Simulation summary

According to r2SCAN+rVV10, GaPSe4 [P-42c, no. 112] has a ρ of 4.18 g/cc, a formation energy with respect to competing phases of 11 meV/atom and a cohesive energy of 3.22 eV/atom. At the DFT (r2SCAN) level, Y6AsP2S3 [C2/m] shows a reflectivity (450 nm) of 23 %, a reflectivity (550 nm) of 15 %, a reflectivity (633 nm) of 3 % and a reflectivity (650 nm) of 3 %. According to DFT (r2SCAN), AgGaSn3 [C2/m] has a real permittivity ε′ at 633 nm of -15 and an imaginary part of the dielectric function at 633 nm of 28. According to DFT (r2SCAN), a substitutional Pb impurity at the Y site in ordered YSc1.5In1.5N4 [C2/m, no. 12] (1-in-4 replacement) has an a of 10.40 Å, a lattice parameter b of 4.690 Å, a cell length c of 9.407 Å, a ⟨dNN⟩ (dopant site, 6-fold coordination) of 2.421 Å and a relative variation of the volume per atom of 0.773 %. According to r2SCAN+U, Zn2CrO4 (zinc chromium oxide) [Imma, no. 74] has a ρ × λ (worst axis) of 103 ×10⁻¹⁶ Ω m² and a degree of spin polarization of the current of 100 %. At the DFT (PBEsol) level, neutral antisite Mg on the Gd sublattice in MgGd3AlS7 (magnesium gadolinium aluminum sulfide) [P63, no. 173] (24-atom supercell) shows an average displacement of first-nearest-neighbor atoms away from the defect site of 0.048 Å and a maximum atomic displacement in the host lattice of 0.389 Å. At the DFT (r2SCAN) level, ZrNi5Si (zirconium nickel silicide) [P4/mmm, no. 123] shows an average Zr Bader charge of 1.58 e, an average Ni Bader charge of -0.43 e and an average Si Bader charge of 0.56 e. At the optB88-vdW level, ordered CsNa0.5Li0.5Te0.75Se0.25 [Fmm2, no. 42] (remark: doubtful: it includes the strain energy of another functional's geometry) shows an E_mix (ref. Cs2NaLiTe2 and Cs2NaLiSe2, both P-4m2) of 7.121 meV/atom. At the r2SCAN+D3(BJ) level, 4H-SnS2 [P63mc] shows a mean atomic volume of 23.0 Å³ per atom. At the DFT (PBEsol) level, IrCoNi2Si2 [P4mm] shows a formation energy of -0.49 eV/atom. According to r2SCAN+rVV10, amorphous Hf79Ti12Zr9 oxide (remark: a learned potential made the glass) has a Born effective charge averaged over Hf atoms of 5.10 e, a Born effective charge averaged over O atoms of -2.55 e, a Born effective charge averaged over Ti atoms of 4.82 e and a Born effective charge averaged over Zr atoms of 5.21 e. At the DFT (r2SCAN) level, a dilute O solute in ScTiN (scandium titanium nitride) [Cmmm, no. 65] shows a solution energy of O on the N site of -6.56 eV, an enthalpy of solution of O substituting for N at the solubility limit of 0.44 eV and a ΔV per O-for-N substitution of -0.7 Å^3. At the HSE06 with spin–orbit coupling level, holes in Y4Te3S4 [C2/m, no. 12] shows a (PF/τ)_max (300 K) of 13 ×10¹⁰ W/(m K² s), a (PF/τ)_max (600 K) of 21 ×10¹⁰ W/(m K² s) and a (PF/τ)_max (900 K) of 22 ×10¹⁰ W/(m K² s). At the DFT (r2SCAN) level, ordered Hf0.5Zr4.5Zn [P4/mmm, no. 123] shows a DOS at EF of 0.97 per eV per atom. At the SOGGA level, the Ir-Au-Zn compound Ir2AuZn3 [Cmmm, no. 65] shows a frequency of the lowest Γ-point optical mode (negative values denote imaginary frequencies) of 65.38 cm^-1. According to band alignment (HSE06, as a correction to r2SCAN+rVV10), the (100) facet of MgTi2O2(AsO4)2 [P21/c, no. 14] (against: Si) has a HSE06 conduction-band discontinuity ΔEC at the lowest-energy face with respect to silicon of -0.05 eV, a HSE06 hole injection barrier from silicon at the most stable surface of 4.04 eV and a lower of the electron and hole barrier heights from silicon calculated with HSE06 of -0.05 eV. According to r2SCAN with HSE06 band edges, interstitial N in ZnO (zinc oxide) (at the defect's most favorable μ limit) (remark: further charges may be stable) has a defect formation energy of the +3 charge state for EF at the valence band edge of 3.12 eV, a defect formation energy of the +2 charge state for EF at the valence band edge of 3.67 eV, a defect formation energy of the +1 charge state for EF at the valence band edge of 3.38 eV, a defect formation energy of the 0 charge state for EF at the valence band edge of 5.34 eV and a defect formation energy of the -1 charge state for EF at the valence band edge of 8.61 eV. As measured, VO2 (C2/m) has a bulk modulus of 129.1 GPa (nanostructure, X-ray diffraction in a diamond anvil cell). According to r2SCAN+U, VO2(M2) has a bulk modulus of 218 GPa. According to DFT (r2SCAN), Zn4P6N12Se [I-43m, no. 217] has a powder d_eff of 2.59 pm/V, a max. d_SHG (all polarizations parallel) of 3.54 pm/V, a refr. index of 2.074 and a nonlinear optical Miller delta δM of 0.072 pm/V. At the B3LYP level, Ca2Ge (calcium germanide) [Pnma, no. 62] shows a formation energy of -0.74 eV/atom. According to HSE06 with spin–orbit coupling, Zr3Pt4Sb4 (zirconium platinum antimonide) [I-42m, no. 121] has an intrinsic Seebeck coefficient at 900 K of 1 μV/K. At the DFT (r2SCAN) level, Sr2ZnS3 [Pnma] shows a hole Fröhlich mass of 1.2 m_0 and a Fröhlich effective mass for electrons of 0.50 m_0. At the DFT (PBEsol) level, the (100) facet of Fe-Ir compound FeIr2 [C2/m, no. 12] (14.0 Å thick film) (remark: not the ground state) shows a mean NN distance of 2.540 Å, a distance between the top and bottom atomic planes of the slab of 12.60 Å and a separation of the closest pair of atoms of 2.502 Å. At the DFT (r2SCAN) level, CdSbP [P4122, no. 91] (temperature: 300) shows a lattice contribution to the thermal conductivity at 300 K, maximized over direction (Boltzmann equation, r2SCAN functional) of 3.30 W m⁻¹ K⁻¹, a lattice contribution to the thermal conductivity at 300 K (directional average, single isotope per element, r2SCAN + BTE) of 2.26 W m⁻¹ K⁻¹, a proportion of heat-carrying phonon scattering due to four-phonon interactions in an r2SCAN BTE calculation at 300 K of 11.7 %, a mean free path above which phonons carry half of the heat at 300 K (Boltzmann transport, r²SCAN) of 92.0 nm, a κph,a (300 K, r2SCAN BTE) of 1.72 W m⁻¹ K⁻¹ and a lattice contribution to the thermal conductivity along b at 300 K (Boltzmann transport, r2SCAN meta-GGA) of 1.72 W m⁻¹ K⁻¹. According to rVV10, SnPt3Se8 (tin platinum selenide) [C2/m, no. 12] has a mean atomic volume of 23.0 Å³ per atom. At the DFT (r2SCAN) level, the Zr-Nb-Fe compound ZrNb3Fe8 [R3m, no. 160] shows a Zr-site Vzz of 0.12 ×10²¹ V/m², a zirconium electric field gradient (EFG) asymmetry parameter of 0.00, an abs(CQ) for Zr of 0.516 MHz and a highest Zr NQR frequency of 0.155 MHz. According to RPBE, the (100) facet of Nd2Sc2SnSiO [C2/m, no. 12] has an energy of nitrogen adsorption with the revised Perdew–Burke–Ernzerhof (RPBE) functional of -0.89 eV. At the DFT (r2SCAN) level, Sc6Ge5 (scandium germanide) [Ibam, no. 72] shows an Im ε_inter at ħω = 0.5 eV of 33, an Im ε_inter at ħω = 0.75 eV of 29, an Im ε_inter at ħω = 1 eV of 32, an Im ε_inter at ħω = 1.25 eV of 26, an Im ε_inter at ħω = 1.5 eV of 22 and an Im ε_inter at ħω = 2 eV of 22. According to DFT (r2SCAN), a pair made of interstitial H and a substitutional Ca impurity at the Al site in corundum (Al2O3) has an E(2+/+) - E_VBM of -0.28 eV, an E(+/0) - E_VBM of 0.12 eV and an E(0/2−) - E_VBM of 5.11 eV. At the DFT (PBEsol) level, TiMoN2 [Pmmn] shows a mean atomic volume of 9.5 Å³ per atom. At the DFT (r2SCAN) level, V3GaC (vanadium gallium carbide) [Cmcm, no. 63] shows a superconducting pairing gap of 0.28 meV, a superconducting gap spread of 96 %, a λL of 89 nm, a coherence length in the superconducting state of 130 nm, a phonon-enhanced Sommerfeld coefficient of 9.5 mJ/(K² mol of formula units) and a density of states at the Fermi level for both spins of 0.53 per eV per atom. At the HISS level, the (001) facet of CaPtGe (calcium platinum germanide) [P21/c, no. 14] (13.9 Å thick film) shows a work function Φ of 3.80 eV.